Simulation summary

At the DFT (r2SCAN) level, PtIn6Ge2O9 (space group Fm-3m) shows a r2SCAN high-frequency relative permittivity of 6.26.
At the DFT (r2SCAN) level, Tl3BiI6 (space group P21/c) shows a r2SCAN high-frequency relative permittivity of 6.10.
According to DFT (r2SCAN), K₆Ni₃P₄Sb₂ (space group Cmcm, orthorhombic) has a r2SCAN high-frequency relative permittivity of 9.30.
In the lab, LiBr (Fm-3m) shows an electronic permittivity of 3.2 (table mostly at 300 K). According to DFT (r2SCAN), wurtzite lithium bromide (space group P6₃mc, hexagonal) has a r2SCAN high-frequency relative permittivity of 2.65.
According to DFT (r2SCAN), Hg2GaTe3I (space group Cm) has a r2SCAN high-frequency relative permittivity of 8.53.
According to DFT (r2SCAN), ordered Mg₀.₇₅Cd₀.₂₅Te (space group P4̄3m, cubic) has a r2SCAN high-frequency relative permittivity of 5.49.
According to DFT (r2SCAN), KLiO₇S₂ (space group P1̄, triclinic) has a r2SCAN high-frequency relative permittivity of 2.31.
At the DFT (r2SCAN) level, CdNa₂O₄Zr (space group P2/c, monoclinic) shows a r2SCAN high-frequency relative permittivity of 3.67.
According to DFT (r2SCAN), magnesium telluride (space group P3̄m1, trigonal) has a r2SCAN high-frequency relative permittivity of 5.03.
At the DFT (r2SCAN) level, forsterite (magnesium orthosilicate) shows a r2SCAN high-frequency relative permittivity of 2.72.
Experiment gives GeO2 (P42/mnm) an electronic permittivity of 4.4 (along c). According to DFT (r2SCAN), rutile germanium dioxide (space group P4₂/mnm, tetragonal) has a r2SCAN high-frequency relative permittivity of 4.01.
At the DFT (r2SCAN) level, Ga₄GeO₄ (space group I4̄, tetragonal) shows a r2SCAN high-frequency relative permittivity of 5.57.
At the DFT (r2SCAN) level, I₂PdSe₆ (space group P1̄, triclinic) shows a r2SCAN high-frequency relative permittivity of 10.91.
At the DFT (r2SCAN) level, BeP₂Sn (space group P4̄m2, tetragonal) shows a r2SCAN high-frequency relative permittivity of 9.87.
At the DFT (r2SCAN) level, Ag₂HgSe₄Si (space group I4̄, tetragonal) shows a r2SCAN high-frequency relative permittivity of 8.45.
According to DFT (r2SCAN), CdMg₂S₂Se (space group Cmc2₁, orthorhombic) has a r2SCAN high-frequency relative permittivity of 4.46.
At the DFT (r2SCAN) level, scandium selenite (space group P6₃/m, hexagonal) shows a r2SCAN high-frequency relative permittivity of 3.23.
According to DFT (r2SCAN), realgar (tetraarsenic tetrasulfide) (space group P2₁/c, monoclinic) has a r2SCAN high-frequency relative permittivity of 6.25.
At the DFT (r2SCAN) level, half-Heusler FeTeTi shows a r2SCAN high-frequency relative permittivity of 19.22.
At the DFT (r2SCAN) level, BeTe₂Zn (space group Pmn2₁, orthorhombic) shows a r2SCAN high-frequency relative permittivity of 7.25.
At the DFT (r2SCAN) level, AlGaSe₃ (space group R3m, rhombohedral) shows a r2SCAN high-frequency relative permittivity of 6.98.
At the DFT (r2SCAN) level, AgGaTe₃Zn (space group Cm, monoclinic) shows a r2SCAN high-frequency relative permittivity of 9.54.
According to DFT (r2SCAN), LiAuGe2Cl6 (space group R-3) has a r2SCAN high-frequency relative permittivity of 2.78.